Compound  Space group  Case  Functional  Remark  Result  experiment
ordered Sn0.5Ge0.5Te  Pm  -  RPA@r²SCAN  doubtful: it includes the strain energy of another functional's geometry  mixing energy relative to GeTe and SnTe in the R3m structure 18.50 meV atom⁻¹  -
As2O3 (arsenic(III) oxide)  P31c  -  PET-OMat-S+D3(BJ) (machine-learned potential)  without LO-TO splitting  highest Γ-point phonon frequency 719 cm⁻¹  As2O3 (P21/c): highest zone-centre phonon = 814 cm⁻¹ (Raman)
Mn4CoGaN2  P-6m2  -  r2SCAN  -  Drude plasma energy ħΩ_p 2.37 eV; RMS Fermi velocity 2.34 ×10⁵ m/s; product of resistivity and mean free path 22.1 ×10⁻¹⁶ Ω m²; lowest plasma frequency ω_p 1.68 eV; largest principal value of ω_p 2.65 eV; ρ_0λ along the best axis 17.9 ×10⁻¹⁶ Ω m²  -
Cr2Os3Ir3  Pm  -  r2SCAN  -  atomic volume 13.5 Å³ per atom  -
Y2RhGa3  P63/mmc  -  r2SCAN  -  Y local moment 0.10 μB  -
Hf3NbRh2  P4/mmm  -  r2SCAN  -  width of the energy range where the principal components of Re ε differ in sign 0.00 eV; ⟨ε_2^inter⟩ (800–2500 nm) 47  -
Rh2In2Ga  P4/mbm  -  r2SCAN  -  ⟨ε_2^inter⟩ (800–2500 nm) 14  -
Ba10N5Cl4F  R-3m  -  r²SCAN+rVV10  -  principal EFG component V_zz at the F site -0.57 ×10²¹ V/m²; EFG asymmetry parameter η at the F site 0.00  -
MgTi3  P-6m2  -  r2SCAN  -  Ti–Ti nearest-neighbor distance 2.83 angstrom; Mg–Mg nearest-neighbor distance 2.96 angstrom  -
Zr2Fe3Si  P63/mmc  -  r2SCAN  -  magnetic moment 0.74 Bohr magnetons per atom  -
Ta3AlC  Cmcm  (010) surface  r2SCAN  -  vacuum work function 4.32 eV  -
BaLa2MnSe5  I4/mcm  -  r²SCAN+rVV10 shifted to the HSE06 gap  -  ordinary refractive index at 589 nm 3.06; real part of the refractive index for E ∥ c at 589 nm 3.08  -
wurtzite GaAs  P63mc  -  r²SCAN shifted to the HSE06 gap  -  calculated optical absorption onset relative to E_g 0.12 eV; direct absorption onset at α = 10 μm⁻¹ 2.78 eV; optical absorption coefficient for vertical transitions at a wavelength of 589 nm 4.1 per μm; ideal solar cell efficiency η (thickness L = 0.5 μm, direct absorption) 29.3 %  -
YZnNiGe2  I-4m2  -  PBEsol  -  formation enthalpy -0.62 eV per atom  -
HfTaTc2  Fm-3m  -  r2SCAN  -  Drude plasma energy ħΩ_p 6.32 eV; RMS Fermi velocity 5.32 ×10⁵ m/s; product of resistivity and mean free path 7.99 ×10⁻¹⁶ Ω m²  -
ZnGa4P4S  R3m  +0.5% biaxial strain in the (11-20) plane  HSE06  -  calculated electronic band gap 2.26 eV  -
karrooite (MgTi2O5)  Cmcm  Mg and Ti on each other's sites, charge: 0  r2SCAN  -  formation energy of a pair of neighbouring anti-site defects 0.48 eV  -
Fe3Ga  I4/mmm  -  r2SCAN  -  worst-axis ρ_0λ 9.58 ×10⁻¹⁶ Ω m²; spin polarization of the current 74 %  -
ZrS2  R-3m  interstitial Li, in the growth that favours it most  r²SCAN+rVV10 with HSE06 band edges  -  energy of formation for net charge +1 with the electron chemical potential at the VBM -1.64 eV; energy of formation for net charge 0 with the electron chemical potential at the VBM -0.02 eV  -
TaMoCN  Imm2  -  r2SCAN  -  calculated band gap with SOC 0.00 eV  -
open-framework silicon (Si24)  Cmcm  -0.8% uniaxial strain along [010]  HSE06  -  d_max from Si to its first coordination shell 2.376 angstrom; mean ε_trans 0.172 %  -
amorphous SiZnO3 on InGaAs2  -  -  r²SCAN with hybrid band edges  a learned potential made the glass; this method failed its lab check  CBO (SiZnO3 − InGaAs2) 2.108 eV; VBO (InGaAs2 − SiZnO3) 3.777 eV  -
NdTlS2  R-3m  -  r2SCAN  -  average DOS within approximately ±0.4 eV of the Fermi level 0.060 states/eV per atom; spin polarisation in the vicinity of the Fermi level 97.83 %; maximum atom-resolved spin moment 2.738 μB  -
CdSbS2Br  C2/m  at 300 K  r²SCAN+rVV10  -  median speed of the phonons responsible for heat conduction along the hardest heat-flow direction 1.1 km/s; median phonon lifetime (heat-carrying modes, minimum-κ direction) 10 ps  -
Ag4HfTiSe6  P3  -  r²SCAN+rVV10  -  formation enthalpy -0.69 eV per atom  -
AuSbTe  C2/c  -  r2SCAN  -  cell parameter a 12.05 angstrom; unit cell dimension b 4.761 angstrom; unit cell dimension c 12.57 angstrom  a = 11.947, b = 4.481, c = 12.335 Å (single crystal, single-crystal X-ray diffraction, on the paper's own axes)
Li3BN2  P21/c  Mg on Li's site, site 4e at 0.24 0.21 0.31, in the growth that favours it most  r²SCAN with HSE06 band edges  -  formation energy ΔE_f with the Fermi level at the center of the bandgap -0.16 eV  -
amorphous Sn0.08Sb0.27Se0.65  -  -  r²SCAN+rVV10  a learned potential made the glass  gravimetric density 5.148 g cm⁻³; Young's modulus E 19.8 GPa; mean bond length 2.634 angstrom; ΔE_form -0.193 eV per atom  -
NbNiC  P4/nmm  double counting: fixed, bands: pbesol, kelvin: 600  PBEsol+DMFT at 600 K with a fixed double counting  -  relative DMFT spectral weight of the magnetic ions at the poorer gap edge (taken as 0 for no gap or a gap set by a wide band) 0.00 %  -
Zr3AuC  Cmcm  -  r2SCAN  -  nearest-neighbour bond length d(Zr–C) 2.30 angstrom; nearest-neighbour bond length d(Zr–Au) 2.87 angstrom  -
Ca3La3Pt4  Amm2  -  r2SCAN  -  worst-axis ρ_0λ 31.0 ×10⁻¹⁶ Ω m²  -
La2Au3In5  Cmc21  -  r2SCAN  -  formation enthalpy -0.68 eV per atom  -